First-principles data

Compound	Symmetry	System	Functional	Average volume per atom [Å3/atom]	lab value
TiVPtS6	Cm, No. 8	-2% biaxial strain in the (010) plane	r2SCAN+D3(BJ)	18.0	-
ZrTiSe4	C2/m	-	rVV10	24.3	ZrTiSe4 (P2/m): volume 23.13 Å³/atom (diffraction)
GeSe2	P41212	-	PBEsol	26.2	-
FrCdI3	C2/m	-	PET-MAD-S 1.6 (machine-learned potential)	48.2	-
stibnite Sb2S3	Pnma	+1.5% biaxial strain in the (100) plane	MACE-MPA-0+D3(BJ) (machine-learned potential)	24.4	unstrained Sb2S3 (Pnma): volume 24.37 Å³/atom (diffraction)
Ca4PdCu3	Pmm2	-	r2SCAN	23.6	-
In2Al3P3S3	Pmm2	-	PET-OMat-S (machine-learned potential)	23.9	-
La2Ga3Si2	C2/m, No. 12	-	r2SCAN	21.9	-
In3Ga4P4As3	R3m, No. 160	-3% biaxial strain in the (0001) plane	SevenNet-l3i5 (machine-learned potential)	23.4	-
HfGa3	I4/mmm	-	r2SCAN	16.7	-
BaSi(BO3)2	R-3, No. 148	-	r2SCAN	11.0	-
AuCu	Pmma, No. 51	-	HSE06	14.8	AuCu (P4/mmm): volume 14.39 Å³/atom (diffraction)
Y5PtIn4	P4/mmm, No. 123	-	r2SCAN	25.4	-
K2SrNb5SbCl18	P1, No. 1	-	HSE06	28.4	-
AgCuHgSnS4	I-4, No. 82	-	r2SCAN	22.9	-
CsBaCo2Br8	P-1, No. 2	-	r2SCAN+U+rVV10	35.3	-
CaNiGe3	Cmmm, No. 65	-	r2SCAN	18.4	-
Cr2Te2BrCl	Pmm2, No. 25	-	r2SCAN+rVV10	25.4	-
KPrCd2S4	P-3m1, No. 164	-	r2SCAN	26.9	-
MgHfTaN3	P-6m2	-	r2SCAN	10.9	-
Zn3S2Te	I-4m2	-0.5% uniaxial strain along [001]	r2SCAN-L	22.3	-
TiGeSe4	Cmc21, No. 36	-	r2SCAN+rVV10	22.9	-
Tl3AsSe3	R3m, No. 160	-	r2SCAN+D3	29.0	volume 28.50 Å³/atom (diffraction)
Th3CmO8	R-3m, No. 166	-	r2SCAN	14.3	-